DFT results

Within r²SCAN+rVV10, calibrated, Rb2AgSbCl6 (space group Fm-3m) is found to have an isomer shift of ¹²¹Sb of -10.37 mm/s.
Ca3ZnCr8O16 (space group P-4m2) was studied in r²SCAN+U, where its largest atomic moment equals 2.47 μB, its magnetisation equals 0.00 T and its lead of parallel spins over the best other order equals -5 meV per magnetic atom.
Within r2SCAN meta-GGA, Mn4GeS2 (space group I4/mmm) is found to have an energy of formation of -0.6 eV/atom.
Hf2Nb2Mo2C5 (space group Cm) (+1.6% biaxial strain in the (001) plane) was studied in r2SCAN meta-GGA, where its calculated band gap equals 0.0 eV.
BiTaO4 (space group P2/c) was studied in r2SCAN meta-GGA, where its volume equals 13 Å³/atom. In experiments on BiTaO4 (Pnna), the volume is 13.72 Å³/atom (diffraction).
TaON (space group P21/m) (compare: structure) was studied in DFT-LDA, where its calculated band gap in LDA equals 1.82 eV. In experiments on TaON (β), the band gap is 2.4 eV.
Within r²SCAN+rVV10, NaInSnSe4 (space group I-4) is found to have an energy of formation of -0.7 eV/atom.
Re5Os3Pd4 (space group P3m1) was studied in r2SCAN meta-GGA, where its density equals 18.34 g/cm³, its energy above competing phases equals 29 meV/atom, its cohesive energy equals 6.57 eV/atom and its states at Fermi level equals 0.85 per eV per atom.
wurtzite CdSe was studied in PET-OMAD-S (machine-learned potential), where its volume equals 28 Å³/atom. As measured, it has a volume of 28.05 Å³/atom (diffraction).
Within r2SCAN meta-GGA, SrCoP (space group P63/mmc) is found to have a density of 4.75 g/cm³ and a cohesive energy of 4.00 eV/atom.
Within GGA-PBEsol, GaAs is found to have a bulk modulus of 69 GPa. As measured, GaAs (F-43m) has a bulk modulus of 75.4 GPa (298 K, adiabatic).
Within GGA-PBE, ScTcB2 (space group Amm2) is found to have a calculated band gap of 0.0 eV.
Within MACE-MPA-0 (machine-learned potential), As substituting for N (site 4 of 6) in In5AlN6 (space group P3m1) (1 in 24) is found to have a substitution energy of 1.2 eV.
Within r²SCAN+U, with Eu²⁺ and U = 5 eV, EuSO4·H2O (space group P1) is found to have a band gap with the 4f electrons by r2SCAN+U of 3.50 eV.
Within r2SCAN meta-GGA, Be(OH)F (space group C2) is found to have a density of 2.03 g/cm³.
Within DFT-LDA, Ge3C (space group P-4m2) is found to have a density of states within about 0.2 eV of the Fermi level of 0.108 states/eV per atom.